Calculated properties

Calculations on Sc2AsSe [R-3m] with r²SCAN yield a cell volume per atom of 20.5 Å3/atom. Calculations on CuAu-ordered Ga2SbAs [P-4m2] (+1% biaxial strain in the (001) plane) with GGA-PBE yield a cell volume per atom of 27.1 Å3/atom. With r²SCAN, we obtain for w-boron nitride [P63mc] (under biaxial strain of -3.6% in the (10-10) plane) a cell volume per atom of 5.5 Å3/atom. As measured, unstrained BN (F-43m) has a volume of 5.91 Å³/atom (diffraction). With r²SCAN, we obtain for KMgP [P63/mmc] a cell volume per atom of 27.5 Å3/atom. Calculations on AgOPTh [P4/nmm] with r²SCAN yield a cell volume per atom of 17.4 Å3/atom. Calculations on trigonal barium silicide with GGA-PBEsol yield a cell volume per atom of 24.4 Å3/atom. In experiments on it, the volume is 25.20 Å³/atom (diffraction). With GGA-PBEsol, we obtain for RuNiAl4 [R-3m] (+3% biaxial strain in the (10-10) plane) a cell volume per atom of 16.2 Å3/atom. Calculations on CrPSe3 [Fdd2] with GGA-PBE yield a cell volume per atom of 23.4 Å3/atom.